{"compound": "La2IrZn3Ga4", "space_group": "P-4m2", "method": "DFT-r2SCAN", "density of states at the Fermi level [per eV per atom]": 0.49}
{"compound": "CaBi2O4", "space_group": "R3m, rhombohedral", "method": "r²SCAN shifted to the HSE06 gap", "computed optical absorption onset relative to Eg [eV]": 0.62, "direct-transition absorption onset at α = 10 × 10⁴ cm⁻¹ [eV]": 3.63, "absorption coefficient at 589 nm from direct transitions [per μm]": 0.00, "theoretical maximum power conversion efficiency of a 0.5 μm thick solar cell from direct absorption [%]": 4.1}
{"compound": "Ti5Rh4Cu", "space_group": "P4/mmm, tetragonal", "method": "DFT-r2SCAN", "real dielectric function ε1(633 nm)": 0.85, "optical dielectric constant (imaginary part, 633 nm)": 11}
{"compound": "RbCO2N4", "space_group": "C2/c, monoclinic", "method": "DFT-r2SCAN", "ΔHf [eV per atom]": -0.17}
{"compound": "L12 Mn3Pt", "space_group": "Pm-3m", "method": "WC", "computed bandgap energy [eV]": 0.00, "lab value": "band gap 0 eV (cubic L1_2, metallic, no gap)"}
{"compound": "ordered Hf0.5Zr0.5O2", "space_group": "Cmmm, orthorhombic", "system": "pressure: 3 GPa", "method": "DFT-r2SCAN", "remark": "without LO-TO splitting", "highest optical phonon frequency at Γ [1/cm]": 812}
{"compound": "ordered Ga0.125Al0.875N", "space_group": "Cm, monoclinic", "system": "free carriers (electrons)", "method": "HSE06+SOC", "maximum power factor divided by relaxation time at room temperature [×10¹⁰ W/(m K² s)]": 2.2, "maximum power factor divided by relaxation time at 600 K [×10¹⁰ W/(m K² s)]": 6.2, "maximum power factor divided by relaxation time at 900 K [×10¹⁰ W/(m K² s)]": 11}
{"compound": "MnAl2O4", "space_group": "Imma", "method": "r²SCAN+U", "cell volume per atom [Å³/atom]": 9.9}
{"compound": "amorphous Si62N38 at 2.821 g/cm³", "method": "r²SCAN+rVV10", "remark": "a learned potential made the glass", "average BEC of N [e]": -3.14, "average BEC of Si [e]": 1.93}
{"compound": "argyrodite Ag8GeS6", "method": "optB88-vdW", "remark": "it relaxed far from the starting structure", "ΔHf [eV per atom]": -0.17, "lab value": "formation enthalpy -288 kJ/mol (at 298 K, by electromotive force measurements)"}
{"compound": "NaSrHgBi", "space_group": "P4/nmm", "method": "perturbation theory (r²SCAN)", "high-frequency dielectric constant used as input to AMSET": 22.6}
{"compound": "ordered Ga0.5Al0.5N", "space_group": "P4/nmm, tetragonal", "system": "pressure: 4 GPa", "method": "DFT-r2SCAN", "lattice parameter a [angstrom]": 2.907, "c-axis lattice parameter [angstrom]": 8.245, "crystallographic density Dx [g/cm3]": 5.946, "avg. NN distance rNN [angstrom]": 2.016, "minimum first-shell distance around N [angstrom]": 1.985, "longest N–X distance (X = first-shell neighbor) [angstrom]": 2.143}